compound, symmetry, system, measured, theory, remark, formation energy [eV/atom]
As2CuGa3Te2, "P-4m2, #115", -, -, PBEsol, -, -0.26
ordered InP0.75As0.25, "R-3m, #166", -, -, PBEsol, -, -0.04
MoTe6V2, "C2/m, #12", -, -, MACE-MPA-0 (machine-learned potential), doubtful: it includes the strain energy of another functional's geometry, -0.32
MoW6, "Fmmm, #69", -, -, vdW-DF3-opt2, doubtful: it includes the strain energy of another functional's geometry, 0.00
H2O2SSc2Se, "Pm, #6", -, -, LDA, doubtful: it includes the strain energy of another functional's geometry, -2.10
InSr4Zn, "P4/mmm, #123", -, -, LDA, doubtful: it includes the strain energy of another functional's geometry, -0.21
Cr4AgCdSe8, F-43m, -, -, PET-OMat-S (machine-learned potential), -, -0.51
VCoRuRh, Pmmm, -, -, r2SCAN, -, -0.18
IrSi3, "P63mc, #186", -, -, r2SCAN, -, 0.10
Br7IrPt, "P-1, #2", -, -, r2SCAN+rVV10, -, -0.30
HfNbSe4, P-3m1, -, -, r2SCAN+rVV10, -, -1.22
CaZrO2, P63/mmc, -, -, r2SCAN, -, -2.97
N7NaP4, "C2/c, #15", -, -, r2SCAN, -, -0.61
As2Si, "Pnma, #62", -, "As2Si (Pbam): formation enthalpy = -11.1 kJ/mol, or -0.03835 eV/atom (298 K, direct synthesis drop calorimetry)", r2SCAN+D4, -, -0.11
C2IrW3, "P-6m2, #187", -, -, r2SCAN, -, -0.17
TiSi2O6, C2, -, -, HSE06, -, -2.99
Ag14Ba14NSb13, "P3, #143", -, -, HSEsol, -, -0.83
PbSnTi6, "P-3, #147", 3/3 SL, -, PBEsol, -, -0.25
BiCa2O6Sb, "C2/m, #12", -, -, LDA, -, -2.17
CrLi2O14P4V, "P1, #1", -, -, r2SCAN+U, -, -2.56
AlPtV6, "Pm-3, #200", -, -, r2SCAN, -, -0.36
Al8Ge, "I4/mmm, #139", -, -, r2SCAN, -, 0.07
Ti2Mo2C3, C2/m, -, -, r2SCAN, -, -0.62
Br7Hg2Rb3, "Cmmm, #65", -, -, r2SCAN+rVV10, -, -1.24
Cr2CsK2O8Yb, "Cm, #8", -, -, r2SCAN+U, -, -2.33
BeGeRb2Se4, "Fddd, #70", -, -, r2SCAN+rVV10, -, -0.98
Ca2FeGe4Pt3, "P-4m2, #115", -, -, r2SCAN, -, -0.70
C12H10N2O3, "P-1, #2", -, -, r2SCAN+rVV10, -, -0.09
NaMgCuF6, P312, -, -, PBEsol, -, -2.42
NiPtAl2, P4/mmm, -, -, r2SCAN, -, -0.83
Cl8NSc5, "C2/m, #12", -, -, r2SCAN, -, -2.24
Pb5Se4SnTe2, "Pm, #6", -, -, HSE06, doubtful: it includes the strain energy of another functional's geometry, -0.38